Ba2ZnGeO (P21/m) / r²SCAN+rVV10 / closest Zn–O contact distance 2.01 Å / closest Zn–Ge contact distance 2.46 Å / closest Ba–O contact distance 2.61 Å
CH8AsN3O4 (P2_1/c), at 8 GPa / HSE06+D3 / lattice parameter a 5.318 Å / unit cell dimension b 12.10 Å / unit cell dimension c 7.834 Å / mass density 2.648 g/cm³ / mean nearest-neighbor separation 1.124 Å / smallest first-neighbour distance of nitrogen 1.006 Å; vs experiment: CH8AsN3O4 (P21/c): a = 6.157, b = 13.705, c = 7.721 Å (single crystal, 295 K, single-crystal X-ray diffraction, on the paper's own axes)